PBEsol gives rhombohedral InNiO$_{3}$ (R3c) (remark: doubtful) a volume of 10 Å³/atom.
PBEsol predicts that monoclinic Cd$_{3}$AsCl$_{3}$ (Pm) has a volume of 31 Å³/atom. In experiments on Cd3AsCl3 (Pnma), the volume is 26.93 Å³/atom (diffraction).
N12 gives monoclinic LuNbSe$_{4}$ (C2/c) a volume of 23 Å³/atom.
r2SCAN gives orthorhombic Sc$_{4}$Se$_{3}$O$_{4}$ (Amm2) a volume of 15 Å³/atom.